Task: estimate the r2SCAN result for orthorhombic Gd2MnFeC4 [Pmc21].
Answer: volume per atom 12.0 A^3/atom

Task: estimate the PBEsol result for rhombohedral MgNi3O4 [R-3m] ((11-20) plane strained biaxially by +2.4%).
Answer: volume per atom 9.1 A^3/atom

Task: estimate the PET-OMat-S (machine-learned potential) result for tetragonal HfH2.
Answer: volume per atom 8.7 A^3/atom
When it is measured, the volume is 8.79 Å³/atom (diffraction).

Task: estimate the r²SCAN0 result for CsCl-type CsBr.
Answer: volume per atom 40.0 A^3/atom

Task: estimate the LAK result for B20 PtAl [P213] (at 7.5 GPa).
Answer: volume per atom 14.2 A^3/atom

Q: What does LDA give for trigonal CoCuAl3 [P3m1]?
A: The volume per atom is 13.5 A^3/atom.

Q: What does r2SCAN give for orthorhombic WRh [Pmma]?
A: The volume per atom is 14.6 A^3/atom.

Q: What does r2SCAN give for trigonal LiCu2AlP2 [P-3m1]?
A: The volume per atom is 14.8 A^3/atom.

Q: What does PET-OMAD-S (machine-learned potential) give for delafossite CuLaO2 [R-3m]?
A: The volume per atom is 18.0 A^3/atom.
Measurements on CuLaO2 (R-3m) find a volume of 18.10 Å³/atom (diffraction).

Task: estimate the r²SCAN+rVV10 result for ilmenite-type CaSnO3.
Answer: volume per atom 13.2 A^3/atom
Measurements on it find a volume of 13.29 Å³/atom (diffraction).

Q: What does r²SCAN+U+rVV10 give for KMnO2 [Cm]?
A: The volume per atom is 12.8 A^3/atom.

Q: What does PET-OMAD-S (machine-learned potential) give for AlB2-type TiB2 [P6/mmm]?
A: The volume per atom is 8.4 A^3/atom.
Experiment gives it a volume of 8.55 Å³/atom (diffraction).

Task: estimate the r2SCAN result for YbZnH3 [Pm-3m].
Answer: volume per atom 10.3 A^3/atom

Task: estimate the MS2 result for tetragonal ordered Ga0.5Al0.5P [P-4m2].
Answer: volume per atom 20.6 A^3/atom

Q: What does r²SCAN+rVV10 give for monoclinic RbBi [P21/c]?
A: The volume per atom is 44.2 A^3/atom.

Q: What does r²SCAN+rVV10 give for LiMnF4 [P21/c]?
A: The volume per atom is 10.7 A^3/atom.